Computed values

| Crystal | Space group | Functional | S_vib(50 K) [J/(mol K)] | S_vib(100 K) [J/(mol K)] | S_vib(200 K) [J/(mol K)] | S_vib(298 K) [J/(mol K)] | S_vib(600 K) [J/(mol K)] | S_vib(1000 K) [J/(mol K)] | measured |
|---|---|---|---|---|---|---|---|---|---|
| DyVO4 | I4_1/amd, #141 | r²SCAN | 7.8 | 31.2 | 80.4 | 120.6 | 207.6 | 279.6 | standard entropy 148.3 J/(mol K) (298.15 K, adiabatic calorimetry) |
| La3MgAlSe7 | P6_3, #173 | r2SCAN+rVV10 | 58 | 169 | 335 | 445 | 649 | 800 | - |
| orthorhombic perovskite SrNbO3 | - | r²SCAN | 8.0 | 30.5 | 75.0 | 112.0 | 189.0 | 250.5 | - |
| Fe11O12 | P-1, #2 | r2SCAN+U | 18 | 101 | 306 | 478 | 840 | 1125 | - |
| K2LiTiAs2 | Ibam, #72 | r2SCAN+rVV10 | 22.2 | 70.8 | 149.4 | 203.4 | 304.2 | 379.8 | - |
| BaMg5As4 | P-3m1, #164 | r²SCAN | 33 | 110 | 240 | 330 | 498 | 624 | - |
| Li2Sn(OH)6 | P21/c | r²SCAN | 10 | 40 | 114 | 184 | 357 | 508 | - |
| Ba4SnTe5 | I4, #79 | r2SCAN+rVV10 | 114 | 249 | 411 | 509 | 682 | 809 | - |
| Mn3GeC | I4/mcm, #140 | r²SCAN | 5.5 | 28.0 | 78.0 | 116.5 | 195.5 | 257.5 | - |
| nabimusaite (KCa12Si4O18(SO4)2F) | - | r²SCAN | 46 | 202 | 557 | 856 | 1513 | 2056 | - |
| Li2(BF4)F | I41/amd | r²SCAN | 13.6 | 44.0 | 106.4 | 158.4 | 272.0 | 367.2 | - |
| Cu2O | Pn-3m | r²SCAN | 17.1 | 40.5 | 72.9 | 95.7 | 142.5 | 179.1 | standard entropy 92.9 J/(mol K) (cubic, 298 K) |
| Ga2GeO4F2 | Pnma | r²SCAN | 6.3 | 31.5 | 97.2 | 155.7 | 288.0 | 396.0 | - |
| Cr2ReO6 | P4_2/mnm, #136 | r2SCAN+U | 3.6 | 21.6 | 75.6 | 130.5 | 258.3 | 366.3 | - |
| Ca4Bi2O | I4/mmm, #139 | r2SCAN+rVV10 | 35.7 | 96.6 | 191.1 | 254.1 | 372.4 | 460.6 | - |
| Cu2HgSnSe3S | Cm, #8 | r²SCAN | 59.2 | 136.0 | 249.6 | 323.2 | 459.2 | 560.8 | - |